Computed values

[HSE06 hybrid DFT] Cu2MgSiSe3S (space group Pmn2_1, orthorhombic), randomly substituted solid solution: calculated band gap = 2.33 eV
[HISS] Rh2Ni3, (0001) thin film, film thickness ~10 Å, {111}-oriented with respect to the parent cubic axes, Co in place of the outermost Ni: calculated band gap = 0.00 eV
[HSE06 hybrid DFT] Sr3FeSn2O9 (space group P-3m1, trigonal): calculated band gap = 0.00 eV
[optB88-vdW] CsIrTe2 (space group P6_3/mmc, hexagonal): calculated band gap = 0.79 eV
[HSE06 hybrid DFT] PdPtTe3 (space group R-3m, rhombohedral): calculated band gap = 0.00 eV
[WC] VCrMnGe (space group F-43m), -1.2% uniaxial strain along [110] (remark: doubtful): calculated band gap = 0.00 eV
[GW (G0W0 from r2SCAN)] Cs2PbS2O8 (space group R-3m, rhombohedral): calculated band gap = 6.41 eV
[HSE06 hybrid DFT] MgInAlSiAs4 (space group I-4, tetragonal): calculated band gap = 1.95 eV
[r2SCAN-L] LaHfNbO6 (space group P-31c, trigonal), under biaxial strain of +1% in the (0001) plane, other dimensions fixed: calculated band gap = 3.82 eV
[v2-sregTM] half-Heusler TiIrSb (space group F-43m, cubic), +2.4% uniaxial deformation along [110]: calculated band gap = 0.87 eV [experiment: unstrained TiIrSb (F-43m): optical gap = 2.4 eV (diffuse reflectance)]
[r2SCAN meta-GGA] Na3Sm3HfS8 (space group R-3m, rhombohedral) (remark: 4f levels left out): calculated band gap = 2.24 eV
[rev-vdW-DF2] CaV2O6 (space group C2/m, monoclinic), +1% uniaxial deformation along [001], cell otherwise fixed: calculated band gap = 2.66 eV
[HSE06 hybrid DFT] K3Sm2AcTe6 (space group C2/m) (remark: 4f levels left out): calculated band gap = 2.10 eV
[MS-PBEl] Y2Ni3B6 (space group Cmmm, orthorhombic), (010) surface plane, 8.6 Å thick layer: calculated band gap = 0.00 eV
[G0W0 with spin-orbit coupling] MoO2F2 (space group Cmcm, orthorhombic): calculated band gap = 5.52 eV
[r2SCAN meta-GGA] Sr3NiRhO6 (space group R-3c): calculated band gap = 0.00 eV
[HSE06 hybrid DFT] C5H6MnN2O6 (space group P21/c): calculated band gap = 4.02 eV
[r2SCAN+rVV10+SOC] CdMg3TeSSe2 (space group Amm2, orthorhombic): calculated band gap = 1.63 eV
[HSE12] VMoTaO6 (space group P-421m), (101) surface, 8.3 Å film: calculated band gap = 1.24 eV
[PBEsol+DMFT] Ti3Ru (space group Cmcm, orthorhombic): calculated band gap = 0.00 eV
[HSE06 hybrid DFT] Zn3CdO4 (space group Pm-3m): calculated band gap = 1.05 eV [experiment: Zn3CdO4 (alloy, P63mc): band gap = 2.46 eV (film, near-band-edge luminescence)]
[HSE06 hybrid DFT] Sr3CaAg2Sb2 (space group P-4m2, tetragonal): calculated band gap = 0.19 eV
[r2SCAN meta-GGA] Y3ScGeBiS2 (space group Pm): calculated band gap = 0.00 eV
[HSE06 hybrid DFT] CsLiPbS2 (space group C2/m, monoclinic): calculated band gap = 2.61 eV
[HSE06 hybrid DFT] Tb(SO4)F·H2O (space group P2_1/c, monoclinic) (remark: 4f levels left out): calculated band gap = 8.06 eV
[sX-LDA] AsNO (space group P-4, tetragonal): calculated band gap = 2.96 eV
[HSE06 hybrid DFT] layered antiperovskite Li7O2Br3 (space group I4/mmm): calculated band gap = 5.95 eV
[HSE06 hybrid DFT] Bi2O2Se (space group I4/mmm, tetragonal), +0.5% uniaxial deformation along [001]: calculated band gap = 1.18 eV
[HSE06 hybrid DFT] TlCoInF6 (space group C2/m, monoclinic): calculated band gap = 3.87 eV
[CAM-B3LYP] RhSb2 (space group P21/c), -1.2% uniaxial strain along [100]: calculated band gap = 2.48 eV
[HSE06 hybrid DFT] CsHSeO3 (space group P-1, triclinic): calculated band gap = 5.73 eV
[HSE06 hybrid DFT] Co3U2O8 (space group Pnnm, orthorhombic): calculated band gap = 3.68 eV